1. In₂GaPSb₂ [I4̄m2, No. 119]: DFT (PBEsol) cell volume per atom 29.4 Å3/atom
2. antifluorite Rb2Se [Fm-3m], +1.5% biaxial strain in the (001) plane: SevenNet-0 (machine-learned potential) cell volume per atom 45.6 Å3/atom; vs experiment: unstrained Rb2Se (Fm-3m): volume = 42.97 Å³/atom (diffraction)
3. CsCaI₃ [Cmcm, No. 63]: r2SCAN+rVV10 cell volume per atom 43.0 Å3/atom
4. K2P4S11 [P1]: r2SCAN+rVV10 cell volume per atom 24.0 Å3/atom
5. AlB2-type YB₂ [P6/mmm, No. 191], at 6 GPa: DFT (PBE) cell volume per atom 11.7 Å3/atom; vs experiment: YB2 (P6/mmm) at ambient pressure: volume = 12.12 Å³/atom (diffraction)
6. K₂Zn₃SiAs₄ [C222, No. 21]: r2SCAN meta-GGA cell volume per atom 23.4 Å3/atom
7. NaPo [P6₃/mmc, No. 194]: r2SCAN+rVV10 cell volume per atom 34.5 Å3/atom
8. Ba₂ZrO₃F₂ [Imm2, No. 44]: r2SCAN+rVV10 cell volume per atom 16.4 Å3/atom